The measured electron affinity of Zr is 0.43 eV.

The measured electron affinity of Te is 1.97 eV.

Mn has no positive electron affinity: its atomic anion is unbound.

Cs's electron affinity is 0.47 eV.

The measured electron affinity of In is 0.38 eV.

The electron affinity of Zn is not positive, as its atom forms no stable anion.